Task: estimate the r2SCAN+rVV10 result for RbPaBr5 (No. 15).
Answer: band center ε_4p − E_VBM of occupied Br states -3.32 eV

Q: What does PBE give for CsAg5Te3 (P42/mnm)?
A: The unit-cell edge length a is 14.888 Å and the cell length c is 4.644 Å.
As measured, CsAg5Te3 (P42/mnm) has a = 14.672, c = 4.601 Å (diffraction).

Q: What does r2SCAN give for Rb2KTiOF5 (I4mm)?
A: The in-plane (ab) electron effective mass is 14 m₀.

Q: What does HSE06 give for VIrCoGa (No. 216)?
A: The largest on-site spin moment is 1.764 μ_B.

Task: estimate the r2SCAN shifted to the HSE06 gap result for RbK2CdF5 (No. 71).
Answer: refractive index extrapolated to infinite wavelength 1.43, high-frequency dielectric constant 2.05, refractive index n (λ = 589 nm) 1.44, optical birefringence (λ → ∞) 0.009, birefringence at 589 nm 0.010 and Abbe no. 83

Task: estimate the r2SCAN result for Zn5Ga2Al4 (No. 12).
Answer: real relative permittivity (n² − k²) at 633 nm -38 and Im(ε) at 633 nm 33

Q: What does r2SCAN give for VBe16Sn7Ge8As32 (No. 81)?
A: The maximum on-site magnetic moment is 1.20 μ_B, the Js is 0.00 T and the min(E_non-FM) − EFM is -2 meV per magnetic atom.

Task: estimate the PBEsol result for an Ag-on-Sn substitution in D019 Ti3Sn (No. 194) (8.33% Ag doping) (remark: doubtful: the average over energy may be far from the value at the Fermi level itself, and can even change the other way).
Answer: DOS near EF (about ±0.4 eV) 1.194 states/eV per atom

Task: estimate the r2SCAN result for La5ZnGa4 (No. 123).
Answer: unscreened Drude plasma energy 3.29 eV, smallest principal Drude plasma energy ħω_p 2.98 eV, ħω of the lowest plasmon 12.42 eV, plasmonic FOM (−Re ε/Im ε) at 633 nm 0.11, solar absorptance of an opaque sample 38 % and luminous transmittance of a 10 nm thick film 18 %

Q: What does r2SCAN give for Li2USe3 (No. 65)?
A: The net magnetization is 0.00 μ_B/atom.

Task: estimate the mBEEF result for C2I4S2 (No. 14) (remark: doubtful: it includes the strain energy of another functional's geometry).
Answer: formation energy from the elements 0.38 eV/atom

Q: What does r2SCAN+rVV10 give for Bi2Sb2Ga2Te9 (No. 12) (remark: doubtful: the average over energy may be far from the value at the Fermi level itself, and can even change the other way)?
A: The DOS near EF (about ±0.4 eV) is 0.242 states/eV per atom.